DFT results

| compound | symmetry | system | method | remark | result | experiment |
|---|---|---|---|---|---|---|
| Sr2Rh4ZnSn3 | P-4m2 | - | PBEsol | - | formation energy from the elements -0.58 eV atom⁻¹ | - |
| Y12Ni6In | Im-3 | (111) surface | r2SCAN | - | E_vac − E_F 3.33 eV | - |
| amorphous La0.4O0.6 | - | La-site As (As_La) | HSE06 | this method missed its lab check; a learned potential made the glass | trap level σ over sites (vertical transition +1 → +2, energies from E_v) 0.31 eV; trap level σ over sites (vertical transition +1 → 0, energies from E_v) 0.32 eV; trap level σ over sites (vertical transition -1 → 0, energies from E_v) 0.25 eV | - |
| LiSr3OsO6 | R-3c | at 300 K | r2SCAN | - | frequency below which phonons contribute 50% of κ_L 58 1/cm; frequency below which phonons contribute 90% of κ_L 145 1/cm | - |
| VNi3 on BeTe(001) | - | - | r2SCAN with HSE06 band edges | this method failed its lab check | electron injection barrier 2.32 eV; hole injection barrier 0.09 eV | - |
| La3NbO4Se2F2 | Pnma | - | r2SCAN | - | m_h* (∥ b) 0.44 m_0; hole mass along the a-axis 24 m_0; hole effective mass along [001] 31 m_0 | - |
| K2OsO2Cl4 | I4/mmm | - | r2SCAN | - | nearest-neighbour Os–O distance 1.73 Å; nearest-neighbour Os–Cl distance 2.40 Å; nearest-neighbour K–Cl distance 3.29 Å | - |
| BiGaF6 | R-3 | -1% isotropic strain within the (11-20) plane | PBEsol | - | computed smallest valence-to-conduction band gap at the same k-point 4.964 eV | - |
| C16H12F5NO2 | P21 | - | r2SCAN+rVV10 | - | electron effective mass along [100] 5.7 m_0 | - |
| (1 0 1)-oriented ZrSb2 surface | I4/mcm | - | PBEsol | - | E_vac − E_F 4.60 eV | - |
| BaMg(CO3)2 | R-3m | - | r2SCAN | has imaginary modes | optical dielectric constant 2.70; RI 1.64; n_max − n_min 0.178; normal-incidence reflectance below the band gap 0.059; electronic part of the polarisability (α_el) 10.5 Å³ per formula unit; highest infrared-active longitudinal optical mode frequency 1582 1/cm | refractive index = 1.694 (at 589 nm, in the basal plane, 298 K, immersion) |
| TiAuIn | F-43m | - | PET-OMAD-S (machine-learned potential) | - | lowest zone-center optical phonon frequency (negative if imaginary) 171.6 1/cm | - |
| Sr6Nb4O15 | C2/c | - | r2SCAN | - | formation energy from the elements -3.11 eV atom⁻¹ | - |
| Ti3SiC2 | P63/mmc | - | PBEsol | - | logarithmic average phonon frequency ω_log 33.9 meV; electron–phonon coupling constant times mean square phonon energy 541 meV² | - |
| Mg4TiN4 | Cmcm | partner: Ag(111) | r2SCAN+rVV10 | - | interfacial adhesion work W_adh with Ag(111) at the r²SCAN+rVV10 level 1.21 J m⁻²; wetting ratio with the silver (111) surface calculated using r2SCAN with the rVV10 van der Waals correction 0.51; Ag(111) interface energy σ_int from r2SCAN+rVV10 1.69 J m⁻² | - |
| Sc4In2O9 | P-3c1 | O-site N (N_O), crystallographic site 6f, (x, y, z) = (0.31, 0, 0.25) | r2SCAN with HSE06 band edges | further charges may be stable | (+3/+2) defect level above the top of the valence band 1.18 eV; (+3/+2) defect level below the bottom of the conduction band 4.25 eV; (+2/0) defect level above the top of the valence band 1.51 eV; (+2/0) defect level below the bottom of the conduction band 3.91 eV; (0/-1) defect level above the top of the valence band 2.20 eV; (0/-1) defect level below the bottom of the conduction band 3.23 eV | - |